1. Ca2CoPdO5 (Cmc21): r2SCAN+U single-crystal elastic constant C44 69.4 GPa, single-crystal elastic constant C55 55.0 GPa, single-crystal elastic constant C66 56.9 GPa
2. W-N-B glass (34 at.% N and 10 at.% B, balance W): r2SCAN (remark: a learned potential made the glass) 300 K resistivity by the Kubo-Greenwood (KG) method 246 micro-ohm cm
3. BaCeAgSeS2 (Cmcm): r2SCAN+rVV10 avg. Bader vol. (Ag) 19.9 Å^3, avg. Bader vol. (Ba) 27.2 Å^3, avg. Bader vol. (Ce) 20.3 Å^3, avg. Bader vol. (Se) 30.5 Å^3, avg. Bader vol. (S) 31.4 Å^3
4. CaCd3(CO3)4 (R32): r2SCAN shifted to the HSE06 gap lowest photon energy with direct absorption coefficient α_dir ≥ 1 μm⁻¹ 6.05 eV, computed offset of the absorption onset above the band gap 0.99 eV, lowest photon energy with direct absorption coefficient α_dir ≥ 10 μm⁻¹ 6.93 eV, direct optical absorption coefficient α at λ = 589 nm 0.00 per μm, ideal solar cell efficiency η (thickness L = 0.5 μm, direct absorption) 0.0 %
5. Nb₂TeSe₃ (P3m1, no. 156): rVV10 heat of formation -0.69 eV/atom
6. Sr₂Pd₄As₃P (P4̄m2, no. 115): r2SCAN electron occupation of the 4d subshell per palladium atom 9.3, barycentre of the filled part of the Pd 4d band referenced to the Fermi energy -3.42 eV, electron occupation of the 4s subshell per arsenic atom 1.7, barycentre of the filled part of the As 4s band referenced to the Fermi energy -11.30 eV, electron occupation of the 4p subshell per arsenic atom 3.8, barycentre of the filled part of the As 4p band referenced to the Fermi energy -3.50 eV
7. Tl2VI4Br2 (C2/m): HSE06 computed smallest direct band-gap energy E_g,dir 1.19 eV, computed band gap with SOC 1.00 eV
8. BaLa₄Ti₄O₁₅ (P3c1, no. 158): HSEsol computed smallest direct band-gap energy E_g,dir 4.63 eV, computed band gap with SOC 4.56 eV, density 6.35 g/cm^3, E_hull (compound itself excluded from the hull) 13 meV/atom; vs experimental value: BaLa4Ti4O15 (P-3c1): band gap = 3.85 eV (powder, diffuse reflectance onset)
9. CdZn₂S₂Se (Imm2, no. 44): vdW-DF3-opt2 heat of formation -0.75 eV/atom
10. In2Ga3AlP2As4 (P1): MACE-MPA-0 (machine-learned potential) compression modulus 65 GPa
11. ZrNiCuSi₂ (I4̄m2, no. 119), +1.2% [100] uniaxial strain: r2SCAN c-axis lattice parameter 9.874 angstrom, density 6.427 g/cm^3, mean NN distance 2.410 angstrom, smallest first-neighbour distance of silicon 2.287 angstrom, largest Si–ligand distance in the first coordination shell 2.311 angstrom, mean transverse normal strain -0.335 %
12. Zr₂Ru₅AlSi₂ (P4/mbm, no. 127): r2SCAN interband ε_2 averaged over 800–2500 nm 14
13. Cr₃NbHf₂N₆ (P3m1, no. 156), pressurized to 10 GPa: PBEsol net magnetization 0.57 μB per atom
14. CeAsO₃ (P2₁/m, no. 11): r2SCAN+U effective mass of holes in the a direction 35 m₀
15. Co₂WGe₃ (P4̄m2, no. 115), at the lattice parameters of Co₂WSi₃: r2SCAN mean density of states in a window of roughly ±0.2 eV centred on E_F 0.092 states/eV per atom, shear modulus (VRH average) 86.76 GPa, Hill-averaged Young's modulus 235.0 GPa, stiffness matrix element C11 428.4 GPa, stiffness matrix element C12 182.1 GPa, stiffness matrix element C13 192.9 GPa
16. K₂Au₂SnS₄ (P1̄, no. 2), Au antisite on the K site, Wyckoff position 2i (0.21, 0.19, 0.58): r2SCAN+rVV10 with HSE06 band edges zero-phonon line for hole capture in charge state -2 1.62 eV, reorganisation energy λ for hole capture by a centre of charge -2 0.43 eV, average phonon energy for hole capture in charge state -2 19 meV, lower bound on the Huang–Rhys factor S for hole capture in charge state -2 23.2, classical barrier for nonradiative hole capture in charge state -2 0.81 eV, PL peak position for radiative hole capture by the -2 charge state 1.18 eV